r²SCAN run on Ag5BiS5 [#12] finished: electric field gradient Vzz at Bi = -10.3 ×10²¹ V/m², electric field gradient asymmetry η at the bismuth nucleus = 0.89, unsigned quadrupole coupling constant (QCC) of Bi = 105 MHz, highest nuclear quadrupole resonance frequency of bismuth = 16.4 MHz
r²SCAN run on CSi2Ti2Y2 [#139] finished: volume-normalised absorption cross-section of a small spherical particle in water over 400–700 nm = 14 μm²/μm³, volume-normalised absorption cross-section of a small spherical particle in water over 700–1350 nm = 4.4 μm²/μm³
r²SCAN run on LaIn2Ge [P4mm] finished: In 5p orbital occupancy per atom = 1.8, occupied In 5p band center relative to the Fermi level = -3.09 eV, Ge 4s orbital occupancy per atom = 1.4, occupied Ge 4s band center relative to the Fermi level = -8.01 eV, Ge 4p orbital occupancy per atom = 2.7, occupied Ge 4p band center relative to the Fermi level = -2.26 eV
PBE0 run on beta-gallium(III) oxide, V_{Ga}–Sn_{Ga} (remark: Sn_Ga–v_Ga can rearrange into a lower defect) finished: trap level Et − Ev (0/2−) = 2.15 eV
r²SCAN run on YSc3Ir4 [P4/mmm] finished: reflectance at 450 nm = 31 %, reflectance at 550 nm = 54 %, reflectance at 633 nm = 66 %, reflectance at 650 nm = 68 %
r²SCAN run on CHf4O [#109] finished: density of states at the Fermi level with spin-orbit coupling = 0.29 per eV per atom, cohesive energy including spin-orbit coupling = 7.05 eV/atom
r²SCAN+rVV10 shifted to the HSE06 gap run on F5H2Hg [#1] finished: n (E ∥ a, λ = 589 nm) = 1.56, index of refraction at 589 nm for light polarized 40° from the c-axis = 1.90, n (λ = 589 nm, E at 35° to b) = 2.12
r²SCAN run on B6Ni21Ti2 [#225] finished: C11 = 377 GPa, C12 = 185 GPa, C44 = 106 GPa
r²SCAN run on Nb12RhSn3 [#47] finished: Bader volume averaged over Nb sites = 17.0 Å3, Bader volume averaged over Rh sites = 21.3 Å3, Bader volume averaged over Sn sites = 22.2 Å3
PBEsol run on GaSr2Te4 [#11] finished: ΔEf = -1.0 eV/atom
r²SCAN+rVV10 run on zinc acetate dihydrate (C4H10O6Zn) [#15] finished: C46 = -4.2 GPa
r²SCAN run on AuCa2Cu3Ge4 [#115] finished: plasma frequency ωp = 5.58 eV, square root of the mean-square Fermi velocity = 7.91 ×10⁵ m/s, ρ·λ = 12.9 ×10⁻¹⁶ Ω m², minimum plasma frequency = 4.98 eV, largest intraband plasma frequency = 5.86 eV, resistivity scaling figure of merit ρλ for the best axis = 11.8 ×10⁻¹⁶ Ω m²
an estimate of Ce³⁺'s light (PBEsol ΔSCF and a learned potential's force constants) run on Cs2H6LuNa [#225] finished: estimated Stokes shift for trivalent cerium = 0.24 eV, estimated FWHM of each of the two Ce³⁺ emission bands at room temperature = 314 meV
r²SCAN run on Ga2Mg3Zn7 [#166] finished: interband contribution to ε2 at 0.5 eV = 147, interband contribution to ε2 at 0.75 eV = 112, interband contribution to ε2 at 1 eV = 89, interband contribution to ε2 at 1.25 eV = 68, interband contribution to ε2 at 1.5 eV = 44, interband contribution to ε2 at 2 eV = 29
r²SCAN run on Co4MgSn6 [#121] finished: electric field gradient Vzz at Mg = 1.02 ×10²¹ V/m², electric field gradient asymmetry η at the magnesium nucleus = 0.00, unsigned quadrupole coupling constant (QCC) of Mg = 4.92 MHz, highest nuclear quadrupole resonance frequency of magnesium = 1.47 MHz, electric field gradient Vzz at Co = -2.49 ×10²¹ V/m², electric field gradient asymmetry η at the cobalt nucleus = 0.37
r²SCAN with spin–orbit coupling run on Bi4Sc2Sr3 [#12] (remark: The undoped crystal's own electrons and holes change the coefficient by 10 μV/K or more up to 10¹⁸ per cm³ at 300 K, up to 10²⁰ at 600 K and up to 10²⁰ at 900 K, and the second set's often at heavier doping and lower temperature too. Those values hang on the gap, and on giving electrons and holes the same relaxation time. r2SCAN usually makes a gap too narrow) finished: undoped Seebeck coefficient along the third-best conducting direction at 900 K = 27 uV/K
r²SCAN+rVV10 run on AgAsSe [#62] finished: occupied Se 4p band center relative to the Fermi level = -3.47 eV
r²SCAN+U and HSE06 run on CrMn3O8 [#186] finished: maximum TSM electromechanical coupling k² = 3.0 %, largest thin-film piezoelectric coefficient e31,f = 0.74 C/m2, energy-harvesting figure of merit FOM_max = 3.1 GPa
r²SCAN run on BiPt3O8 [P63mc] finished: calculated E_gap with SO coupling = 0.00 eV
r²SCAN+U run on F6FeNaSr [#19] (remark: the magnetic order is undecided) finished: net magnetic moment μ = 0.6 μ_B/atom
r²SCAN run on AgGa4IrY2 [#38] finished: reflectance trough wavelength = 460 nm, reflectance at the dip minimum = 45 %
r²SCAN run on huntite C4CaMg3O12, at 300 K finished: CV per unit volume = 2.49 MJ/(m³ K)
r²SCAN run on Cr3V5 [#123] finished: mean interband ε″ (800–2500 nm) = 21
perturbation theory (r²SCAN) run on half-Heusler BiLuNi [#216], temperature: 300, bands: hse06, carriers: holes, doping: 19 finished: clamped-ion permittivity ε∞ used for AMSET transport calculations = 21.4